Simulation summary

formula	space group	method	result	expt.
Al$_{2}$CuPt$_{2}$FeTi$_{2}$	P$\bar{4}$m2	r2SCAN	E$_{hull}$ 0.0 meV/atom; cohesive energy E$_{c}$ 5.33 eV/atom; DOS at the Fermi level 0.48 per eV per atom; band value of the electronic specific heat coefficient 8.96 mJ/(mol K²); D$_{calc}$ 9.67 g/cc; ΔH$_{f}$ (incl. SOC) -0.764 eV/atom	-
SnAgAu$_{2}$	Fm$\bar{3}$m	r2SCAN	E$_{hull}$ 78 meV/atom; cohesive energy E$_{c}$ 3.27 eV/atom; DOS at the Fermi level 0.22 per eV per atom; band value of the electronic specific heat coefficient 2.04 mJ/(mol K²); D$_{calc}$ 13.36 g/cc; ΔH$_{f}$ (incl. SOC) -0.012 eV/atom	-
Ni$_{3}$C	Pnma	r2SCAN	E$_{hull}$ 111 meV/atom; cohesive energy E$_{c}$ 5.28 eV/atom; DOS at the Fermi level 0.57 per eV per atom; band value of the electronic specific heat coefficient 5.36 mJ/(mol K²); D$_{calc}$ 8.60 g/cc	Ni3C (trigonal, R-3c): density 7.957 g/cm³
ZrRu3Ga2	P4/mmm	r2SCAN	E$_{hull}$ 78 meV/atom; cohesive energy E$_{c}$ 5.51 eV/atom; DOS at the Fermi level 0.55 per eV per atom; band value of the electronic specific heat coefficient 7.74 mJ/(mol K²); D$_{calc}$ 9.99 g/cc	-
RuScSb	P$\bar{6}$2m	r2SCAN	E$_{hull}$ 68 meV/atom; cohesive energy E$_{c}$ 5.03 eV/atom; DOS at the Fermi level 0.36 per eV per atom; band value of the electronic specific heat coefficient 2.55 mJ/(mol K²); D$_{calc}$ 7.88 g/cc; ΔH$_{f}$ (incl. SOC) -0.741 eV/atom	-
PdLa$_{2}$Ge$_{2}$	C2/m	r2SCAN	E$_{hull}$ 5 meV/atom; cohesive energy E$_{c}$ 4.94 eV/atom; DOS at the Fermi level 0.39 per eV per atom; band value of the electronic specific heat coefficient 4.60 mJ/(mol K²); D$_{calc}$ 7.09 g/cc	-
Y4Fe3C5	C2/m	r2SCAN	E$_{hull}$ 95 meV/atom; cohesive energy E$_{c}$ 5.98 eV/atom; DOS at the Fermi level 0.34 per eV per atom; band value of the electronic specific heat coefficient 9.7 mJ/(mol K²); D$_{calc}$ 5.31 g/cc	-
Al$_{9}$Cu$_{2}$Y	I4$_{1}$/amd	r2SCAN	E$_{hull}$ 87 meV/atom; cohesive energy E$_{c}$ 3.86 eV/atom; DOS at the Fermi level 0.46 per eV per atom; band value of the electronic specific heat coefficient 12.8 mJ/(mol K²); D$_{calc}$ 3.88 g/cc	-
Pt$_{6}$CrV	P4/mmm	r2SCAN	E$_{hull}$ 0.0 meV/atom; cohesive energy E$_{c}$ 5.73 eV/atom; DOS at the Fermi level 1.02 per eV per atom; band value of the electronic specific heat coefficient 19.20 mJ/(mol K²); D$_{calc}$ 17.88 g/cc; ΔH$_{f}$ (incl. SOC) -0.432 eV/atom	-
La4IrIn	F-43m	r2SCAN	E$_{hull}$ 4 meV/atom; cohesive energy E$_{c}$ 4.81 eV/atom; DOS at the Fermi level 0.94 per eV per atom; band value of the electronic specific heat coefficient 13.38 mJ/(mol K²); D$_{calc}$ 7.79 g/cc; ΔH$_{f}$ (incl. SOC) -0.600 eV/atom	-
Rh$_{4}$Sc	I4/m	r2SCAN	E$_{hull}$ 90 meV/atom; cohesive energy E$_{c}$ 5.60 eV/atom; DOS at the Fermi level 0.99 per eV per atom; band value of the electronic specific heat coefficient 11.65 mJ/(mol K²); D$_{calc}$ 10.32 g/cc	-
Ir$_{2}$RhV$_{3}$	P4/mmm	r2SCAN	E$_{hull}$ 49 meV/atom; cohesive energy E$_{c}$ 6.12 eV/atom; DOS at the Fermi level 0.86 per eV per atom; band value of the electronic specific heat coefficient 12.12 mJ/(mol K²); D$_{calc}$ 12.96 g/cc; ΔH$_{f}$ (incl. SOC) -0.507 eV/atom	-
ZnHf$_{4}$PN$_{2}$	P$\bar{6}$m2	r2SCAN	E$_{hull}$ 124 meV/atom; cohesive energy E$_{c}$ 6.28 eV/atom; DOS at the Fermi level 0.22 per eV per atom; band value of the electronic specific heat coefficient 4.08 mJ/(mol K²); D$_{calc}$ 11.56 g/cc; ΔH$_{f}$ (incl. SOC) -1.291 eV/atom	-
triclinic BaYCo2O5	P1	r²SCAN+U	E$_{hull}$ 33 meV/atom; DOS at the Fermi level 0.07 per eV per atom; band value of the electronic specific heat coefficient 1.35 mJ/(mol K²); D$_{calc}$ 6.17 g/cc	-
AgCu$_{4}$Mg$_{5}$	P4/mmm	r2SCAN	E$_{hull}$ 43 meV/atom; cohesive energy E$_{c}$ 2.79 eV/atom; DOS at the Fermi level 0.27 per eV per atom; band value of the electronic specific heat coefficient 6.5 mJ/(mol K²); D$_{calc}$ 5.10 g/cc	-
Hf$_{8}$C$_{4}$N	R$\bar{3}$m	r2SCAN	E$_{hull}$ 10 meV/atom; cohesive energy E$_{c}$ 7.65 eV/atom; DOS at the Fermi level 0.34 per eV per atom; band value of the electronic specific heat coefficient 10.5 mJ/(mol K²); D$_{calc}$ 12.69 g/cc; ΔH$_{f}$ (incl. SOC) -1.022 eV/atom	-
RhPd2Sn4	R-3m	r2SCAN	E$_{hull}$ 61 meV/atom; cohesive energy E$_{c}$ 4.21 eV/atom; DOS at the Fermi level 0.34 per eV per atom; band value of the electronic specific heat coefficient 5.53 mJ/(mol K²); D$_{calc}$ 8.99 g/cc; ΔH$_{f}$ (incl. SOC) -0.395 eV/atom	-
Mn$_{12}$Th	I$\bar{4}$m2	r2SCAN	E$_{hull}$ 19 meV/atom; cohesive energy E$_{c}$ 3.43 eV/atom; DOS at the Fermi level 0.68 per eV per atom; band value of the electronic specific heat coefficient 20.9 mJ/(mol K²); D$_{calc}$ 7.00 g/cc; ΔH$_{f}$ (incl. SOC) 0.002 eV/atom	-
CoMnSi	P$\bar{6}$2m	r2SCAN	E$_{hull}$ 24 meV/atom; cohesive energy E$_{c}$ 4.65 eV/atom; DOS at the Fermi level 0.51 per eV per atom; band value of the electronic specific heat coefficient 3.63 mJ/(mol K²); D$_{calc}$ 6.55 g/cc	-
AlIrRhTi	F$\bar{4}$3m	r2SCAN	E$_{hull}$ 22 meV/atom; cohesive energy E$_{c}$ 6.27 eV/atom; DOS at the Fermi level 0.50 per eV per atom; band value of the electronic specific heat coefficient 4.72 mJ/(mol K²); D$_{calc}$ 10.83 g/cc; ΔH$_{f}$ (incl. SOC) -1.045 eV/atom	-
AuCu$_{2}$GeSe$_{4}$	I$\bar{4}$2m	r2SCAN	E$_{hull}$ 50 meV/atom; cohesive energy E$_{c}$ 3.37 eV/atom; DOS at the Fermi level 0.62 per eV per atom; band value of the electronic specific heat coefficient 11.68 mJ/(mol K²); D$_{calc}$ 6.63 g/cc; ΔH$_{f}$ (incl. SOC) -0.217 eV/atom	-
Ru$_{2}$MoV	P4/mmm	r2SCAN	E$_{hull}$ 80 meV/atom; cohesive energy E$_{c}$ 5.84 eV/atom; DOS at the Fermi level 0.54 per eV per atom; band value of the electronic specific heat coefficient 5.08 mJ/(mol K²); D$_{calc}$ 10.32 g/cc	-
RuMn$_{2}$V	F$\bar{4}$3m	r2SCAN	E$_{hull}$ 58 meV/atom; cohesive energy E$_{c}$ 4.53 eV/atom; DOS at the Fermi level 0.87 per eV per atom; band value of the electronic specific heat coefficient 8.20 mJ/(mol K²); D$_{calc}$ 7.96 g/cc	-
PdTe$_{2}$	Pnma	r²SCAN+rVV10	E$_{hull}$ 21 meV/atom; cohesive energy E$_{c}$ 3.48 eV/atom; DOS at the Fermi level 0.42 per eV per atom; band value of the electronic specific heat coefficient 2.94 mJ/(mol K²); D$_{calc}$ 8.05 g/cc; ΔH$_{f}$ (incl. SOC) -0.322 eV/atom	PdTe2 (Cd(OH)2 (C6) type, P-3m1): density 8.3 g/cm³ (single crystal, X-ray density); PdTe2 (P-3m1): formation enthalpy -75.75 kJ/mol (298.15 K, solution calorimetry); PdTe2 (P-3m1): Sommerfeld coefficient 6 mJ/(mol K²) (from 0.4 to 3 K, from the normal state's heat capacity, on a single crystal)